Crystal	Space group	Functional	Wavenumber shift per unit pressure of the highest-lying mode [cm-1/GPa]	Mode Grüneisen parameter of the highest-frequency phonon	Minimum of −∂ln ω$_i$/∂ln V over modes with ω$_i$ ≥ 50 cm-1	Elastic bulk modulus [GPa]	measured
tetragonal YNbO4	I41/a	DFT (r2SCAN)	1.9	0.32	-1.9	139	-
Y$_2$ZrO$_5$	#62	DFT (r2SCAN)	3.3	0.94	0.4	185	-
D019 ZrNi$_3$	-	DFT (r2SCAN)	3.0	2.10	1.26	187	-
orthorhombic BaZn$_2$As$_2$	-	DFT (r2SCAN)	6.0	1.55	-0.1	59	-
chalcopyrite CdSnP$_2$	-	r2SCAN+rVV10	6.7	1.29	-1.8	68	-
antiperovskite Sc$_3$SnC	-	DFT (r2SCAN)	8.0	1.71	1.01	107	-
Ho$_3$Mn$_3$Ga$_2$Si	#189	DFT (r2SCAN)	6.8	1.76	0.9	79	-
4H-AlN	-	DFT (r2SCAN)	4.2	1.03	-0.12	211	AlN (wurtzite, P63mc): bulk modulus = 207.9 GPa
Sc$_4$TiN$_4$	#87	DFT (r2SCAN)	3.1	0.91	0.91	176	-